Calculated properties

## NbNiB [P-62m]
r2SCAN results
volume: 11.1 Å³/atom
measured: NbNiB (Cmcm): volume 11.41 Å³/atom (diffraction)

## Ti2AlC MAX phase
SevenNet-0 (machine-learned potential) results
volume: 14.0 Å³/atom

## tantalum dioxide (TaO2) [I4_1/amd, no. 141]
r2SCAN results
volume: 11.7 Å³/atom
measured: TaO2 (I41/a): volume 11.31 Å³/atom (diffraction)

## hexagonal hafnium diboride
LDA results
volume: 9.6 Å³/atom
measured: volume 9.90 Å³/atom (diffraction)

## AlB2-type ScB2 [P6/mmm]
r2SCAN results
volume: 10.1 Å³/atom
measured: volume 10.08 Å³/atom (diffraction)

## KF [Fm-3m]
r2SCAN+rVV10 results
volume: 18.4 Å³/atom
measured: volume 19.11 Å³/atom (diffraction)

## WSi2C3 [I-4m2]
PET-OMAD-S (machine-learned potential) results
volume: 11.1 Å³/atom

## TaRe2 [P-3m1, no. 164]
AM05 results
volume: 15.4 Å³/atom

## LaZrTa5W3 [P4/nmm, no. 129]
r2SCAN results
volume: 19.5 Å³/atom

## B2 PdCu [Pm-3m, no. 221], pressurized to 20 GPa
PBEsol results
volume: 11.9 Å³/atom
measured: PdCu (Pm-3m) at ambient pressure: volume 13.34 Å³/atom (diffraction)

## Ba3Er2O5Te [P4/mmm, no. 123]
r2SCAN results
volume: 20.7 Å³/atom

## NaSeO3 [P2_1/m, no. 11]
r2SCAN results
volume: 16.1 Å³/atom

## CdZnTe2 [P3m1, no. 156]
PBE results
volume: 32.8 Å³/atom

## Li2AgSb [F-43m, no. 216]
PBEsol results
volume: 17.6 Å³/atom
measured: volume 17.83 Å³/atom (diffraction)

## hexagonal titanium diboride, pressurized to 3 GPa
r2SCAN results
volume: 8.4 Å³/atom
measured: TiB2 (P6/mmm) at ambient pressure: volume 8.59 Å³/atom (diffraction)

## rock-salt scandium arsenide
AM05 results
volume: 19.8 Å³/atom
measured: volume 20.39 Å³/atom (diffraction)

## 3C-gallium phosphide
PBE results
volume: 21.3 Å³/atom
measured: volume 20.24 Å³/atom (diffraction)

## SrMnHf2O6 [Pmc2_1, no. 26]
r2SCAN+U results
volume: 12.8 Å³/atom

## GdBiSe3 [R3m]
r2SCAN+rVV10 results
volume: 28.9 Å³/atom

## LiCl·H2O [P2/c, no. 13]
r2SCAN results
volume: 11.1 Å³/atom
measured: LiH2ClO (Cmcm): volume 11.26 Å³/atom (173 K, diffraction)

## Li17Cr7O24 [C2, no. 5]
r2SCAN results
volume: 8.3 Å³/atom

## NaSiO2(OH) [P1, no. 1]
optB86b-vdW results
volume: 11.7 Å³/atom

## NaReO4 [I41/a]
CHGNet 0.3.0 (machine-learned potential) results
volume: 14.9 Å³/atom

## Li11Hf10O12N9 [Immm, no. 71]
HSE06 results
volume: 10.2 Å³/atom

## Mg5Hg3Sb [P6_3/mcm, no. 193]
r2SCAN results
volume: 22.0 Å³/atom

## Ruddlesden-Popper SrLa2Al2O7 [I4/mmm]
r2SCAN results
volume: 12.1 Å³/atom

## antifluorite lithium selenide
vdW-DF-cx results
volume: 18.2 Å³/atom
measured: volume 18.05 Å³/atom (diffraction)

## Ca2Pb7F18 [P4_2/mnm, no. 136]
r2SCAN results
volume: 16.4 Å³/atom

## B3 zinc oxide, pressurized to 4 GPa
PET-MAD-S 1.6+D3(BJ) (machine-learned potential) results
volume: 11.4 Å³/atom
measured: ZnO (P63mc) at ambient pressure: volume 11.90 Å³/atom (293 K, diffraction)

## HfTaRe2 [Fm-3m, no. 225]
r2SCAN results
volume: 16.7 Å³/atom

## CAs2O5 [P2_12_12_1, no. 19]
r2SCAN results
volume: 17.2 Å³/atom

## VSiN2 [R-3m, no. 166]
r2SCAN results
volume: 8.4 Å³/atom